Q: What does HSE06+BSE give for CaRuCdH₆ in #8?
A: The energy of the lowest optically active exciton is 3.571 eV and the n_BSE(589 nm) is 2.512.

Q: What does r²SCAN give for Cu₅Ge₂ in #160?
A: The unscreened Drude plasma energy is 7.48 eV, the lowest principal unscreened plasma frequency is 7.20 eV, the first (lowest) plasmon energy is 15.27 eV, the quasi-static Q_LSPR (−ε1/ε2) at 633 nm is 1.1, the solar absorptivity of the opaque material is 28 % and the T_vis of a 10 nm film is 46 %.

Q: What does r²SCAN+U give for La₂ZnNiO₆ in #12?
A: The electron Fröhlich coupling constant is 1.40, the e⁻ polaron binding energy is 70 meV, the polaronic electron mass is 1.2 m0, the Frohlich coupling strength for holes is 1.69, the hole polaron stabilization energy is 85 meV and the averaged LO-phonon energy ELO is 49 meV.

Q: What does r²SCAN give for TiAu4 in I4/m?
A: The averaged Ti self-IFC is 109 N/m and the averaged Au self-IFC is 119 N/m.

Q: What does HSE give for a random substitutional alloy of Y₀.₁₂₅Bi₀.₈₇₅VO₄ in #141?
A: The bandgap calculated with spin–orbit coupling (SOC) is 3.69 eV, the calculated band gap bowing parameter is 0.83 eV and the bowing parameter with spin-orbit coupling is 1.00 eV.

Task: estimate the r²SCAN+rVV10 result for Ba3Si2P4 in C2/c (at 300 K).
Answer: heat-carrier mean free path (median) 25 nm, median velocity of the phonons responsible for heat conduction 2.1 km s⁻¹ and median τph (heat carriers) 11 ps

Task: estimate the GGA-PBEsol result for TiN₂ in #58.
Answer: mean density of states in a window of roughly ±0.2 eV centred on EF 0.211 states/eV per atom

Task: estimate the r²SCAN result for Cu3Au in Pmmn.
Answer: number of electrons in occupied 3d states per Cu atom 9.8, mean energy of the filled copper 3d states measured from the Fermi level -2.71 eV, number of electrons in occupied 5d states per Au atom 9.7 and mean energy of the filled gold 5d states measured from the Fermi level -5.15 eV

Q: What does r²SCAN give for Sr₂PdAu₇ in #115?
A: The Sr 4d projected DOS at the Fermi level (states/eV per Sr atom) is 0.18, the Pd 4d projected DOS at the Fermi level (states/eV per Pd atom) is 0.16 and the Au 5d projected DOS at the Fermi level (states/eV per Au atom) is 0.050.

Task: estimate the r²SCAN result for MgCN₂ in #62.
Answer: ratio of bulk modulus to shear modulus 1.64, longitudinal wave speed cL 8.01 km s⁻¹, shear-wave speed cs 4.65 km s⁻¹, Debye-averaged speed of sound 5.16 km s⁻¹, Debye temperature θD 700 K and minimum phonon thermal conductivity 2.0 W/(m K)

Q: What does r²SCAN + SOC give for CaHg₃F₈ in #221?
A: The valence-band spin splitting is 0.00 meV, the linear-in-k valence-band spin-splitting parameter is 0.00 eV Å, the SOC-induced conduction-band spin splitting is 0.00 meV and the CB spin-splitting coefficient α is 0.00 eV Å.

Q: What does PBEsol+DMFT give for NiZnC4N4 in P42/mcm (at 6 GPa)?
A: The long-time d-shell moment in the paramagnet (maximum over sites) is 0.000 μ_B and the largest instantaneous d-electron local moment is 0.915 μ_B.

Q: What does r²SCAN+U give for ZnNi3O7 in R-3?
A: The E_hull is 118 meV per atom and the density is 5.32 g/cm3.

Q: What does r²SCAN+U shifted to the HSE06 gap give for Cs₂RbV₃F₁₂ in #2?
A: The direct absorption onset at α = 1 μm⁻¹ is 3.34 eV, the calculated onset–gap separation (E_onset − E_gap) is 0.01 eV, the direct absorption onset at α = 10 μm⁻¹ is 6.92 eV, the linear absorption coefficient (direct transitions, 589 nm) is 0.00 per μm and the η_max of an ideal 0.5 μm thick solar cell (direct transitions only) is 1.5 %.

Q: What does r²SCAN+rVV10 with HSE06 band edges give for NbO₂(100) contacted by TaS₂(0001) (remark: this method failed a lab check: a barrier's change between two metals on one substrate)?
A: The Schottky barrier Φn is 0.351 eV and the Schottky barrier Φp is 1.17 eV.

Task: estimate the HSE06 + SOC result for the junction between Ge and MgS, pseudomorphic on MgS(110) (remark: this method failed a lab check: barrier for electrons).
Answer: CBO (MgS relative to Ge) 0.503 eV

Task: estimate the GGA-PBEsol result for Al₄GeHfO₁₀ in #38 (at p = 2.5 GPa).
Answer: volume per atom 10.4 A^3/atom

Task: estimate the r²SCAN result for La2Pt in I4/mcm (on the lattice of La2Ni).
Answer: mean nearest-neighbor separation 3.059 Å and mean bond length between the Pt site and its 10 nearest neighbours 3.100 Å

Q: What does r²SCAN give for Ni₃PtSi₄ in #25?
A: The mean imaginary part of the interband dielectric function from 800 to 2500 nm is 24.

Q: What does r²SCAN give for Ti₂MoC in #12 (remark: without LO-TO splitting)?
A: The top zone-centre optical mode is 643 1/cm.

Task: estimate the r²SCAN result for AgPdInF₆ in #102.
Answer: largest sphere-integrated spin magnetisation 1.43 μ_B and E(best non-AM order) − E(best AM order) -3.7 meV per magnetic atom

Q: What does Slack's formula on r²SCAN+rVV10's elastic constants give for ordered Mg₀.₂Zn₀.₈S in #82?
A: The κ_lat at 300 K from Slack's equation is 3.1 W/(m K).

Task: estimate the r²SCAN result for CrRh₅Cu₂ in #139.
Answer: calculated bandgap 0.00 eV

Task: estimate the r²SCAN result for Ni₄Cu₃Ge in #51.
Answer: formation energy from the elements -0.07 eV atom⁻¹

Task: estimate the rev-vdW-DF2 result for PbCO3 in Pmmn (at 4 GPa).
Answer: volume per atom 11.6 A^3/atom
In experiments on PbCO3 (Pnma) at ambient pressure, the volume is 13.54 Å³/atom (diffraction).

Q: What does r²SCAN give for Ta₂FeB₂ in #71?
A: The density of states at the Fermi energy including spin-orbit interaction is 0.34 per eV per atom and the cohesive energy Ec including the spin-orbit interaction is 7.06 eV atom⁻¹.

Task: estimate the r²SCAN result for HfZrBiP in #186.
Answer: σ_abs/V for a small spherical nanoparticle in water at λ = 400–700 nm 12 μm²/μm³ and σ_abs/V for a small spherical nanoparticle in water at λ = 700–1350 nm 5.6 μm²/μm³

Task: estimate the r²SCAN result for Na₂MgZn₂Se₄ in #12.
Answer: average volume of sodium atoms by Bader partitioning 10.5 Å3, average volume of magnesium atoms by Bader partitioning 6.3 Å3, average volume of zinc atoms by Bader partitioning 13.7 Å3 and average volume of selenium atoms by Bader partitioning 37.4 Å3

Q: What does r²SCAN give for Ca₂MgAg in #123?
A: The average volume of calcium atoms by Bader partitioning is 16.7 Å3, the average volume of magnesium atoms by Bader partitioning is 40.0 Å3 and the average volume of silver atoms by Bader partitioning is 38.9 Å3.

Q: What does r²SCAN give for Cu-vacancy-assisted migration of Cu-site Ti in fcc Cu?
A: The E_mig for 3D diffusion is 0.72 eV, the energy at the top of the highest solute-atom jump is 0.55 eV, the diffusion activation energy is 1.84 eV, the formation energy of a vacancy is 1.18 eV and the binding energy of the solute-vacancy pair (positive when bound) is 0.06 eV.
Experiment gives Cu (Fm-3m) an activation energy of diffusion of 196 kJ/mol, or 2.03 eV (for Ti, dilute).

Q: What does HSE give for ordered W₀.₅Mo₀.₅Se₀.₅S₁.₅ in #187?
A: The calculated minimum direct band gap is 1.25 eV, the bandgap calculated with spin–orbit coupling (SOC) is 1.10 eV and the calculated minimum direct band gap with spin-orbit coupling is 1.12 eV.

Task: estimate the rev-vdW-DF2 result for CaPb₂BiAuS₅ in #8.
Answer: density 6.69 g/cm3 and formation energy with respect to competing phases 47 meV per atom